With GGA-PBEsol, we obtain for WV2 in No. 227 a lowest optical phonon at the zone centre (negative if imaginary) of 150.3 cm⁻¹, a mean linear thermal expansion coefficient at 300 K of 5.378 10⁻⁶/K, a mean Grüneisen parameter at 300 K of 1.477, a heat capacity at constant pressure at 300 K of 69.39 J/(mol K) and an entropy at 298.15 K of 83.79 J/(mol K). With GGA-PBEsol, we obtain for ScAlN2 in No. 164 a lowest optical phonon at the zone centre (negative if imaginary) of 125.2 cm⁻¹, a mean linear thermal expansion coefficient at 300 K of 8.220 10⁻⁶/K, a mean Grüneisen parameter at 300 K of 1.860, a heat capacity at constant pressure at 300 K of 73.12 J/(mol K) and an entropy at 298.15 K of 57.36 J/(mol K). Calculations on scheelite-type barium molybdate (BaMoO4) in No. 88 with GGA-PBEsol yield a lowest optical phonon at the zone centre (negative if imaginary) of 74.25 cm⁻¹, a mean linear thermal expansion coefficient at 300 K of 12.29 10⁻⁶/K, a mean Grüneisen parameter at 300 K of 1.179, a heat capacity at constant pressure at 300 K of 118.20 J/(mol K) and an entropy at 298.15 K of 151.20 J/(mol K). As measured, BaMoO4 (I41/a) has a linear thermal expansion coefficient of 8.53 10⁻⁶/K (powder, 298 to 1273 K, high-temperature X-ray diffraction), a heat capacity of 114.7 J/(mol K) (298 K) and a standard entropy of 33 cal/(mol K) (298 K). With GGA-PBEsol, we obtain for magnesite (magnesium carbonate) (MgCO3) in No. 167 (at a pressure of 15 GPa) a lowest optical phonon at the zone centre (negative if imaginary) of 223.1 cm⁻¹, a mean linear thermal expansion coefficient at 300 K of 6.140 10⁻⁶/K, a mean Grüneisen parameter at 300 K of 1.144, a heat capacity at constant pressure at 300 K of 71.45 J/(mol K) and an entropy at 298.15 K of 55.95 J/(mol K). As measured, MgCO3 (R-3c) at ambient pressure has a heat capacity of 75.5 J/(mol K) (298.15 K, evaluated table of thermochemical data). As measured, MgCO3 (calcite, R-3c) at ambient pressure has a linear thermal expansion coefficient of 11 10⁻⁶/K (single value for anisotropic crystal). As measured, MgCO3 (magnesite, R-3c) at ambient pressure has a Grüneisen parameter of 1.4 (macroscopic thermodynamic value) and a standard entropy of 65.7 J/(mol K) (298.15 K). Calculations on Ta3Au in P4/mmm with r²SCAN yield a lowest optical phonon at the zone centre (negative if imaginary) of 100.7 cm⁻¹, a mean linear thermal expansion coefficient at 300 K of 7.739 10⁻⁶/K, a mean Grüneisen parameter at 300 K of 2.075, a heat capacity at constant pressure at 300 K of 100.76 J/(mol K) and an entropy at 298.15 K of 169.08 J/(mol K). With PET-OMAD-S (machine-learned potential), we obtain for SnHfSi2O8 in C2/m a lowest optical phonon at the zone centre (negative if imaginary) of 92.85 cm⁻¹, a mean linear thermal expansion coefficient at 300 K of 4.538 10⁻⁶/K, a mean Grüneisen parameter at 300 K of 1.148, a heat capacity at constant pressure at 300 K of 208.8 J/(mol K) and an entropy at 298.15 K of 175.6 J/(mol K). Calculations on TaAu in No. 129 with PET-OMAD-S (machine-learned potential) yield a lowest optical phonon at the zone centre (negative if imaginary) of 55.28 cm⁻¹, a mean linear thermal expansion coefficient at 300 K of 8.235 10⁻⁶/K, a mean Grüneisen parameter at 300 K of 1.986, a heat capacity at constant pressure at 300 K of 49.28 J/(mol K) and an entropy at 298.15 K of 84.66 J/(mol K). With GGA-PBEsol, we obtain for Mg2Cd3Se5 in No. 119 a lowest optical phonon at the zone centre (negative if imaginary) of 35.42 cm⁻¹, a mean Grüneisen parameter at 300 K of 0.295, a heat capacity at constant pressure at 300 K of 236.5 J/(mol K) and an entropy at 298.15 K of 399.0 J/(mol K). Calculations on aluminum nitride (AlN) in No. 160 with GGA-PBEsol yield a lowest optical phonon at the zone centre (negative if imaginary) of 136.2 cm⁻¹, a mean linear thermal expansion coefficient at 300 K of 3.175 10⁻⁶/K, a thermal expansion coefficient across the c axis at 300 K of 3.263 10⁻⁶/K, a thermal expansion coefficient along the c axis at 300 K of 2.998 10⁻⁶/K, a mean Grüneisen parameter at 300 K of 0.797 and a heat capacity at constant pressure at 300 K of 30.56 J/(mol K). In the lab, AlN (P63mc) shows a linear thermal expansion coefficient of 4.6 10⁻⁶/K (ceramic, 98% AlN), a linear thermal expansion coefficient of 4.2 10⁻⁶/K (along c, 293 to 1073 K) and a heat capacity of 30.4 J/(mol K) (ceramic, 98-99.8% purity). In the lab, AlN (hexagonal, P63mc) shows a linear thermal expansion coefficient of 5.27 10⁻⁶/K (in the basal plane, 293 to 1073 K). With GGA-PBEsol, we obtain for CuSiPS in No. 160 a lowest optical phonon at the zone centre (negative if imaginary) of 86.51 cm⁻¹, a mean linear thermal expansion coefficient at 300 K of 5.866 10⁻⁶/K, a thermal expansion coefficient across the c axis at 300 K of 4.399 10⁻⁶/K, a thermal expansion coefficient along the c axis at 300 K of 8.802 10⁻⁶/K, a mean Grüneisen parameter at 300 K of 0.879 and a heat capacity at constant pressure at 300 K of 84.88 J/(mol K). Calculations on WNiCuAl in No. 216 with GGA-PBEsol yield a lowest optical phonon at the zone centre (negative if imaginary) of 140.1 cm⁻¹, a mean linear thermal expansion coefficient at 300 K of 11.07 10⁻⁶/K, a mean Grüneisen parameter at 300 K of 2.260, a heat capacity at constant pressure at 300 K of 98.16 J/(mol K) and an entropy at 298.15 K of 146.04 J/(mol K). With GGA-PBEsol, we obtain for delafossite silver aluminate (AgAlO2) in No. 166 a lowest optical phonon at the zone centre (negative if imaginary) of 98.64 cm⁻¹, a mean linear thermal expansion coefficient at 300 K of 7.230 10⁻⁶/K, a thermal expansion coefficient across the c axis at 300 K of 9.086 10⁻⁶/K, a thermal expansion coefficient along the c axis at 300 K of 3.518 10⁻⁶/K, a mean Grüneisen parameter at 300 K of 1.309 and a heat capacity at constant pressure at 300 K of 74.36 J/(mol K).